Formula & Symmetry & Case & Functional & Remark & Volume [Å3/atom] & experiment \\
\hline
BiGeTe3 & C2/m & - & r2SCAN+rVV10 & - & 34.5 & - \\
SnSe$_{2}$ & Pa$\bar{3}$, cubic & - & hybrid DFT (HSE06) & - & 29.9 & SnSe2 (P-3m1): volume 25.73 Å³/atom (diffraction) \\
Ta2NbRh3 & P4/mmm & - & DFT (r2SCAN) & - & 15.6 & - \\
Cd$_{3}$STe$_{2}$ & Imm2, orthorhombic & - & DFT (r2SCAN) & - & 31.7 & - \\
As$_{4}$Te$_{2}$S & R$\bar{3}$m, rhombohedral & - & PET-OMat-S+D3(BJ) (machine-learned potential) & doubtful: it relaxed to a cell whose proportions differ from the given one's by over 8% & 23.2 & - \\
AgAlSe$_{2}$ & P3m1, trigonal & -1.5% uniaxial strain along [1-100] & PBE0 & - & 21.3 & unstrained AgAlSe2 (I-42d): volume 23.83 Å³/atom (diffraction) \\
Ru2PtGa3 & P4/mmm & - & DFT (LDA) & - & 13.5 & - \\
Sr2RhAu3Sn4 & P-4m2 & - & DFT (r2SCAN) & - & 24.4 & - \\
Re$_{4}$Si$_{7}$ & P$\bar{4}$c2, tetragonal & - & DFT (r2SCAN) & - & 13.7 & - \\
MgXe$_{2}$ & P4/nmm, tetragonal & - & r2SCAN+rVV10 & - & 49.1 & - \\
GdTc$_{2}$P$_{2}$ & I4/mmm, tetragonal & - & DFT (r2SCAN) & - & 16.4 & - \\
Sn$_{3}$Ge$_{2}$CPb$_{2}$ & R3m, rhombohedral & - & DFT (LDA) & - & 26.7 & - \\